Crystal  Symmetry  System  Theory  Remark  Result  lab value
Sc3BiTe5Se  P21/m  -  MACE-MPA-0 (machine-learned potential)  -  shear modulus (Hill average) 12.37 GPa; Young's modulus (Hill average) 32.61 GPa; Poisson's ratio (Hill average) 0.318; longitudinal speed of sound in a polycrystal 2.864 km/s; transverse speed of sound in a polycrystal 1.479 km/s; elastic Debye temperature 156.7 K  -
Ag5InF8  C2/m  electrons  HSE06+SOC  -  highest power factor over relaxation time (300 K) 2.9 ×10¹⁰ W/(m K² s); highest power factor over relaxation time (600 K) 8.3 ×10¹⁰ W/(m K² s); highest power factor over relaxation time (900 K) 15 ×10¹⁰ W/(m K² s)  -
TaMn2B4  Immm, #71  double counting: fixed, bands: r2scan, kelvin: 600  r²SCAN+DMFT at 600 K with a fixed double counting, paramagnetic  -  paramagnet's gap by DMFT 0.0 eV; lasting local moment by DMFT 1.52 μB; instantaneous local moment by DMFT 2.35 μB  -
Y3ZnCu2  P4/mmm, #123  -  HSE  -  lowest optical phonon at the zone centre (negative if imaginary) 71.48 cm⁻¹  -
amorphous Si60N21B11H8 at 2.279 g/cm³  -  -  r²SCAN+rVV10  a learned potential made the glass; the alloy has partly unmixed; this method failed its lab check; its conductivities tend to be low  Allen-Feldman thermal conductivity (600 K) 0.776 W/(m K)  -
eta-Ti3NiAl2N  -  -  r²SCAN  -  volume 12.9 Å³/atom  volume = 13.12 Å³/atom (diffraction)
Cu2BeSiTe4  I-42m  -  r²SCAN+rVV10 shifted to the HSE06 gap  -  calculated onset above band gap 0.33 eV; onset of direct absorption at 10 per μm 1.74 eV; direct absorption at 589 nm 10 per μm; efficiency of an ideal solar cell 0.5 μm thick by direct absorption 20.5 %  -
CaLa2ZrO6  R-3, #148  -  HISS  -  calculated smallest direct gap 6.791 eV; hole mass (harmonic mean over directions) 1.720 m_e  -
LaPoBr  Pnma  -  r²SCAN+rVV10  -  energy of formation -1.91 eV/atom  -
a-Nb0.7Ti0.3O2.35/4H-SiC stack  -  -  r²SCAN with hybrid band edges  a learned potential made the glass  hole barrier 2.382 eV  -
CsRbPb2STe2  Cm  -  r²SCAN  -  density 5.041 g/cm³; mean distance to the nearest neighbour 3.061 Å; lattice constant a 15.71 Å; lattice constant b 5.230 Å; lattice constant c 8.565 Å; β of the conventional cell 120.5 °  -
Cd4Te3S  Pmn21, #31  F_S  HSE  -  transition level above valence band (+1/-1) 1.42 eV; transition level below conduction band (+1/-1) 0.22 eV  -
BaMnF4 (barium manganese fluoride)  Cmc21, #36  -  GGA-PBE  -  spin moment of Mn 4.11 μB  ordered moment = 4.8 μB (for Mn, neutron diffraction)
Sc2UO6  P42/mnm, #136  -  derived from AMSET without the carriers' screening of phonons (r²SCAN's bands fitted to HSE06's, with spin-orbit coupling), and from the phonons' Boltzmann equation (r²SCAN)  -  peak figure of merit with electrons at 900 K for the lattice scaled from 300 K 0.0030  -
MgPb2Zn2Se5  I-4m2  -  r²SCAN  -  lowest optical phonon at the zone centre (negative if imaginary) -37.88 cm⁻¹  -
Cs2LiAmBr6  Fm-3m, #225  -  r²SCAN+rVV10  -  effective density of valence states at 300 K 3.6e+20 per cm³; distance to the next valence band of its spin 0.00 eV; distance to the valence top of the other spin 0.89 eV  -
Ba6SbSe4  Cmcm, #63  -  r²SCAN+rVV10  -  calculated band gap 0.00 eV  -
Zn2Ti3O8  P4332, #212  electrons in the conduction band  r²SCAN+SOC  -  Seebeck coefficient at 900 K (doping 1e+18 per cm³) -630 μV/K; Seebeck coefficient at 900 K (doping 1e+19 per cm³) -432 μV/K; Seebeck coefficient at 900 K (doping 1e+20 per cm³) -239 μV/K  -
Cd10Ga3O16  R-3m, #166  -  r²SCAN  -  density 7.04 g/cm³; energy above competing phases 107 meV/atom; cohesive energy 3.54 eV/atom; states at Fermi level 0.41 per eV per atom  -
Nb3CrB7  Cmcm, #63  -  r²SCAN  -  net moment 0.10 μB/atom  -
Sr3Au9Ge2  Pnnm  -  r²SCAN  -  field gradient Vzz (Ge) 4.12 ×10²¹ V/m²; field gradient's asymmetry (Ge) 0.18; quadrupole coupling size (Ge) 19.5 MHz; highest NQR line (Ge) 3.24 MHz  -
Ru5AuGa6  Immm, #71  -  r²SCAN  -  electrons per atom (filled shells, Ru 4d) 7.5; band centre from the Fermi level (filled shells, Ru 4d) -2.10 eV; electrons per atom (filled shells, Au 5d) 9.5; band centre from the Fermi level (filled shells, Au 5d) -5.63 eV; electrons per atom (filled shells, Ga 4s) 1.0; band centre from the Fermi level (filled shells, Ga 4s) -7.62 eV  -
Si(100) (Fd-3m) covered by Ca4Al6O13(100) (I-43m)  -  -  r²SCAN+rVV10 with HSE06 band edges  -  valence offset (film less substrate) -3.86 eV; conduction offset (film less substrate) 0.617 eV  -
chalcopyrite copper gallium telluride  I-42d, #122  -  MS2  -  isotropic shear modulus 27.6 GPa; isotropic Young's modulus 71.1 GPa; isotropic Poisson's ratio 0.289; elastic constant C11 79.7 GPa; elastic constant C12 44.2 GPa; elastic constant C13 44.2 GPa  Young's modulus = 60.4 GPa (chalcopyrite, ultrasound)
Ba3Ga4Si2  C2/m, #12  V_Ga^{0} (next to 1 Ga and 2 Si), supercell size: 27 atoms, reference: pure elements  BEEF-vdW  doubtful: it includes the strain energy of another functional's geometry  defect formation energy 1.57 eV  -
DyCo(CN)6 (dysprosium hexacyanocobaltate)  P63/mmc, #194  -  r²SCAN  -  elastic constant (C11) 62.7 GPa; elastic constant (C12) 48.4 GPa; elastic constant (C13) 56.2 GPa; elastic constant (C33) 79.9 GPa; elastic constant (C44) 41.9 GPa  -
double perovskite La2MgPtO6  -  Pt_Mg  HSE  -  transition level above valence band (+2/+1) 1.80 eV; transition level below conduction band (+2/+1) 2.10 eV; transition level above valence band (+1/0) 2.15 eV; transition level below conduction band (+1/0) 1.75 eV; transition level above valence band (0/-2) 2.77 eV; transition level below conduction band (0/-2) 1.13 eV  -
Y2Ni  C2/m, #12  -  r²SCAN  -  resistivity times mean free path along worst axis 37.1 ×10⁻¹⁶ Ω m²; spin polarisation of current 8 %  -
Se2S  P21, #4  -  r²SCAN+rVV10  -  highest phonon frequency 359 cm-1; highest longitudinal phonon frequency at gamma 352 cm-1; mean phonon frequency 164 cm-1; Debye temperature of the mean phonon frequency 315 K; widest phonon gap 78 cm-1; zero point energy 30.5 meV/atom  -
Sr3La4O9  Cc, #9  hole-type charge carriers  r²SCAN+SOC  -  Seebeck coefficient at 300 K (doping 1e+18 per cm³) 703 μV/K; Seebeck coefficient at 300 K (doping 1e+19 per cm³) 505 μV/K; Seebeck coefficient at 300 K (doping 1e+20 per cm³) 307 μV/K; Seebeck coefficient at 300 K (doping 1e+21 per cm³) 115 μV/K  -
Na3Pu3TeS8  R-3m  -  r²SCAN  -  electron mass (in the ab plane) 7.7 m_e  -
L21 Ru2HfSn  -  -  r²SCAN  -  volume 16.4 Å³/atom  -